DFT results

| Crystal | Space group | Method | Result | measured |
|---|---|---|---|---|
| Cl3 Cu1 Nd4 O15 Te5 | C2 | r2SCAN | atomic volume 17.1 Å³/atom | volume 16.89 Å³/atom (293 K, diffraction) |
| Au1 H3 Na1 Rb1 | P6₃/mmc | r²SCAN shifted to the HSE06 gap | n(0) 1.95; electronic dielectric constant 3.79; refractive index at 589 nm 2.05; Δn (long-wavelength limit) 0.170; birefringence (λ = 589 nm) 0.226; Abbe number 11 | - |
| H3 Li1 O5 S1 | Pna2₁ | r2SCAN | calculated Eg (direct) 6.46 eV | - |
| Ag3 Cl6 Sc1 | R3̄ | r2SCAN | average Ag Bader charge 0.65 e; average Sc Bader charge 2.01 e; average Cl Bader charge -0.66 e | - |